Calculated properties

| crystal | space group | system | functional | remark | computed bandgap [eV] | expt. |
|---|---|---|---|---|---|---|
| monoclinic terbium oxyhydroxide | - | - | DFT-HSE06 | 4f levels left out | 5.57 | - |
| GdTa$_4$O$_{12}$ | Pm | - | DFT-HSE06 | - | 1.50 | - |
| Pt$_5$NiAs | P4/mmm | - | SOGGA11 | - | 0.00 | - |
| Cs$_4$BeAs$_2$ | R$\bar{3}$m | - | vdW-DF3-opt1 | - | 0.73 | - |
| Ga$_2$AsBi | I$\bar{4}$2d | (110) surface plane, 6.4 Å film | EV93 | doubtful: the gap is so narrow that the bands may be crossed or inverted | 0.10 | - |
| magnesium tetraphosphide (MgP$_4$) | P2$_1$/c | - | DFT-r2SCAN | - | 0.78 | - |
| Ge3Se4 | C2/m | - | DFT-r2SCAN | - | 0.00 | - |
| ZnIn2Te4 | I-4 | on the r2SCAN+rVV10 structure | an optimally tuned hybrid with spin-orbit coupling | - | 1.64 | band gap 1.4 eV (roughly, a direct gap, at an unstated temperature, by optical absorption) |
| Sc2AgSi3 | Fmmm | - | DFT-r2SCAN | - | 0.00 | - |
| MnCoCdSi | P4mm | +3.6% biaxial strain in the (100) plane | DFT (LDA) | - | 0.00 | - |
| P2Se | P21/m | - | r²SCAN+rVV10 | - | 0.31 | - |
| C40 vanadium disilicide | P6$_2$22 | - | HSE12s | - | 0.00 | band gap 0 eV (a metal, no gap) |
| Pb$_2$AcPaS$_6$ | R3 | - | r²SCAN+rVV10 | - | 1.84 | - |
| CdZn2Te3 | Cc | - | DD-RSH-CAM with spin-orbit coupling | - | 2.08 | - |
| Na$_2$TlMnF$_8$ | C2/m | - | DFT-HSE06 | - | 3.70 | - |
| cotunnite-type SnCl2 | Pnma | - | PBE0 | - | 4.66 | band gap 3.9 eV (300 K, diffuse reflectance) |
| Ba$_3$P$_3$O$_{10}$Cl | Pca2$_1$ | on the r2SCAN structure | HISS | - | 7.93 | - |
| Ba$_3$Nb$_2$Re$_2$O$_{12}$ | Pn$\bar{3}$m | - | DFT-HSE06 | - | 0.69 | - |
| LiCuSe | Pnma | - | DFT-HSE06 | - | 1.74 | - |
| Ag$_2$MgO$_2$ | P$\bar{1}$ | - | DFT-r2SCAN | - | 0.00 | - |
| Pd2AuBi | P4/mmm | - | DFT-HSE06 | - | 0.00 | - |
| C10H16CuIN4Se2 | C2/c | - | r²SCAN+rVV10 | - | 3.03 | - |
| NaTaTe$_2$ | P6$_3$/mmc | - | DFT-HSE06 | - | 0.83 | - |
| HfZrO4 | Pc | +1% biaxial strain in the (001) plane, other dimensions held | DSH+SOC | - | 6.51 | - |
| RaSrF$_4$ | I4$_1$/amd | - | DFT-HSE06 | - | 8.08 | - |
| Zr5Ge3Te | P21/c | - | DFT-r2SCAN | - | 0.00 | - |
| Sc$_{20}$O$_{19}$ | I4/m | - | DFT-r2SCAN | - | 0.00 | - |
| B5P3AsSb | R3m | +5.4% shear strain between [1-100] and [0001] | DFT (LDA) | - | 0.00 | - |
| Cs$_6$OTe$_2$ | Fm$\bar{3}$m | - | DD-r²SCANH | - | 3.29 | - |
| lanthanum tantalate (LaTaO$_4$) | P2$_1$ | - | HSEsol | - | 4.94 | - |
| Na$_2$ZnGe$_2$S$_6$ | Cc | - | B3LYP | it relaxed far from the starting structure | 3.54 | band gap 3.25 eV |
| Na$_2$DyMoO$_4$(PO$_4$) | Ibca | - | DFT-HSE06 | 4f levels left out | 5.76 | - |